Calculated properties

According to r²SCAN+U, MnB4O7 (space group Cmcm) has a Curie–Weiss temperature of -20 K. According to r²SCAN+U+rVV10, KCaMnCl6 (space group C2/c) has a Curie–Weiss temperature of 2.4 K. At the r2SCAN level, GdZnPO (space group R-3m) shows a Curie–Weiss temperature of -28 K. In experiments on it, the Curie-Weiss temperature is -12 K (give or take 1, from the magnetic susceptibility, on a single crystal). At the r2SCAN level, orthorhombic MnGdRbSe3 (space group Cmcm) shows a Curie–Weiss temperature of -152 K.